Simulation summary

1. rhombohedral BaTiO3, +2% uniaxial strain along [0001], other dimensions held: GW (G0W0 from LDA) computed band gap 4.55 eV [measured: unstrained BaTiO3 (P4mm): band gap = 3.2 eV]
2. LaNbSe4 in P-4m2, at 4.5 GPa: PBEsol computed band gap 0.00 eV